Calculations on Ni1 Sb3 Zr5 (space group P6_3/mcm) with r²SCAN yield a real part of the dielectric function at 633 nm of 2.8 and an imaginary part of the dielectric constant at a wavelength of 633 nm of 19.
Calculations on Ca1 Fe1 O3 (space group Pnma) with r2SCAN+DMFT at 600 K, paramagnetic yield a DMFT bandgap Eg in the PM phase of 0.0 eV.
Calculations on orthorhombic NdGaO3(100) on a cubic Si(110) substrate with r2SCAN+rVV10 with HSE06 band edges (remark: 4f levels left out) yield a VBM of the film relative to the substrate of -4.28 eV and a CBM of the film relative to the substrate of 0.280 eV.
With r2SCAN+rVV10, we obtain for La2 Te3 (space group Pnma) (spin polarization neglected) an atomic volume of 34.2 Å^3/atom.
As measured, Al1 Ca1 Gd1 O4 (I4/mmm) has a band gap of 4.5 eV (single crystal). With HSE, we obtain for Al1 Ca1 Gd1 O4 (space group Cmcm) a computed direct band gap of 4.93 eV.
With r2SCAN+U, we obtain for Ga1 La2 Mn1 O6 (space group P2_1/c) an effective density of states for holes at T = 300 K of 2.5e+19 per cm³, an energy offset ΔE to the next same-spin valence band of 0.74 eV and an energy spacing ΔE between the α- and β-spin valence-band tops of 1.56 eV.
With r²SCAN, we obtain for the (310) face of skutterudite IrAs3 (As-terminated, with 2 As and 2 As beneath) a work function of 4.99 eV.
Calculations on ReMnB4 (space group P-6m2) with r²SCAN yield an incompressibility of 283 GPa.
With HSE, we obtain for a defect pair of titanium incorporated on the silicon sublattice and a carbon vacancy in 4H-SiC a (2+/+) CTL above the VBM of 0.87 eV, a (2+/+) CTL below the CBM of 2.27 eV, a (+/0) CTL above the VBM of 1.34 eV, a (+/0) CTL below the CBM of 1.80 eV, a (0/−) CTL above the VBM of 1.91 eV and a (0/−) CTL below the CBM of 1.23 eV.
Calculations on Sc2HfCo3 (space group P4/mmm) with r²SCAN yield an interband ε2 at 0.5 eV of 26, an interband ε2 at 0.75 eV of 10, an interband ε2 at 1 eV of 11, an interband ε2 at 1.25 eV of 12, an interband ε2 at 1.5 eV of 13 and an interband ε2 at 2 eV of 14.
With r²SCAN, we obtain for Hf1 In2 Li2 Pd2 Sc1 (space group P-4m2) an interband ε2 at 3 eV of 15 and an interband ε2 at 5 eV of 11.
Calculations on Ca3 Ni1 Si3 (space group C2/m) with r²SCAN yield a Ca 3d PDOS at EF (states/eV/Ca atom) of 0.28, a Ni 3d PDOS at EF (states/eV/Ni atom) of 0.62 and a Si 3p PDOS at EF (states/eV/Si atom) of 0.36.
Calculations on Ti3Ir on GaN(10-10) with r2SCAN with HSE06 band edges (remark: this method failed its lab check) yield a Schottky barrier Φn of 0.59 eV and a Schottky barrier Φp of 2.56 eV.
Calculations on B4 Ni2 Ta1 (space group Immm) (external pressure of 1.5 GPa) with SOGGA yield a computed band gap of 0.00 eV.
With r²SCAN, we obtain for Mg2 S5 Se2 Sn5 (space group R3m) ((10-10)-plane biaxial strain: -0.8%) a computed band gap of 0.00 eV.
With r2SCAN+rVV10, we obtain for Al1 Au1 S2 (space group R-3m) an atomic volume of 19.1 Å^3/atom.
Calculations on Ca2 O7 V2 (space group P-1) (ε_[010] = -1.5%, uniaxial) with r²SCAN yield a lowest optical phonon frequency at Γ (imaginary shown as negative) of 59.51 1/cm, a mean high-frequency relative permittivity of 3.803 and a n_avg (long-wavelength limit, mean over directions) of 1.950.
With r2SCAN+rVV10 shifted to the HSE06 gap, we obtain for F2 I2 Nb1 (space group Immm) a direct absorption onset at α = 1 μm⁻¹ of 2.89 eV, a computed absorption edge offset above Eg of 0.11 eV, a direct absorption onset at α = 10 μm⁻¹ of 3.26 eV, a direct contribution to the absorption coefficient at 589 nm of 0.00 per μm and an ideal solar cell efficiency η (thickness L = 0.5 μm, direct absorption) of 5.5 %.
With r²SCAN, we obtain for Bi1 Ga2 Y5 (space group I4/mcm) an unscreened free-carrier plasma energy ħω_p of 2.09 eV, a smallest eigenvalue of the unscreened plasma frequency tensor of 1.90 eV, a lowest volume plasmon energy Ep of 13.50 eV, a quasi-static Q_LSPR (−ε1/ε2) at 633 nm of 0.02, a solar energy absorption of an opaque layer of 51 % and a visible light transmittance of a 10 nm film of 37 %.
With a hybrid's calculation of manganese's light (HSE06 ΔSCF on r2SCAN+U's structure, scaled to measurement), we obtain for Al1 N1 O1 Zn1 (space group Pca2_1) a photon energy of Mn(II) emission of 2.259 eV.
With r2SCAN+U and HSE06, we obtain for Cr1 In1 O3 (space group R-3) a max. polar LO freq. of 688 1/cm.
Calculations on P4 Sr5 (space group Cmce) with r2SCAN+rVV10 yield a 1D u_rms(Sr) at 298 K of 0.102 angstrom and a 1D u_rms(P) at 298 K of 0.099 angstrom.
With r²SCAN, we obtain for Ag1 Zn10 Zr1 (space group Pmmm) an unscreened free-carrier plasma energy ħω_p of 4.25 eV, a smallest eigenvalue of the unscreened plasma frequency tensor of 3.69 eV, a lowest volume plasmon energy Ep of 12.19 eV, a solar energy absorption of an opaque layer of 40 %, a visible light transmittance of a 10 nm film of 15 % and a width of the photon-energy range with hyperbolic dispersion of 0.00 eV.
Calculations on Pt3 Yb5 (space group P6_3/mcm) with r²SCAN yield a wavelength of the reflectance dip of 660 nm and a reflectance at the local minimum of the reflection spectrum of 56 %.
With HSE, we obtain for Y2Mg3N4 (space group P63/mmc) a computed direct band gap of 2.67 eV and a computed E_gap with SO coupling of 2.28 eV.
With MACE-MPA-0 (machine-learned potential), we obtain for Sn5Pb2Si3 (space group Imm2) (+1% biaxial strain in the (001) plane, other dimensions held) (remark: doubtful: it relaxed to a cell whose proportions differ from the given one's by over 8%) a strain energy per atom of 1.513 meV/atom and an average of the two in-plane principal stresses (tension taken as positive) of 0.749 GPa.
With r²SCAN, we obtain for Ca2 Mg7 (space group R-3m) a stiffness matrix element C11 of 64.2 GPa, a stiffness matrix element C12 of 18.5 GPa, a stiffness matrix element C13 of 13.7 GPa, a stiffness matrix element C33 of 73.8 GPa, a stiffness matrix element C44 of 23.5 GPa and a stiffness matrix element C14 of 2.5 GPa.
Calculations on Ca1 F6 Na1 Sc1 (space group P3) with r²SCAN (remark: without LO-TO splitting) yield a highest-frequency Γ mode without LO–TO splitting of 457 1/cm.
Calculations on Cu2 Mn1 Te4 (space group Imma) with r2SCAN + SOC yield a local orbital moment on Mn for spin quantisation along the c axis of 0.043 Bohr magnetons and a Mn orbital moment for magnetization along the a axis of 0.043 Bohr magnetons.
Calculations on a defect pair of strontium incorporated on the hafnium sublattice and tantalum incorporated on the hafnium sublattice in Hf1 O4 Zr1 (space group Pc) (ordered arrangement of the alloy atoms) with r²SCAN yield a (−/2−) CTL above the VBM of 4.28 eV and a (2−/3−) CTL above the VBM of 4.41 eV.
Calculations on the (101) face of C1 Co1 Y1 (space group P4_2/mmc) (terminated by a half-occupied layer of Co, with Y beneath) with r²SCAN yield a work function of 2.96 eV.
With HSE, we obtain for Bi1 Ni1 O4 (space group I4_1md) a computed direct band gap of 1.00 eV and a computed E_gap with SO coupling of 1.03 eV.